DFT results

## brownmillerite-type Sr<sub>2</sub>Co<sub>2</sub>O<sub>5</sub> in Ima2, #46
vdW-DF3-opt2 results
spin moment of Co: 2.43 μB
spin moment of O: 0.35 μB
measured: ordered moment 3.12 μB (for Co, give or take 0.13, the larger of two, on the octahedral site, at 10 K, by neutron diffraction, on a powder)

## LuCoC2 in Amm2
revPBE+D3 results
spin moment of Co: 0.00 μB

## CoPS<sub>3</sub> in C2/m, #12
LAK results
spin moment of Co: 2.55 μB
measured: ordered moment 3.4 μB (monoclinic layered van der Waals, for Co, neutron diffraction)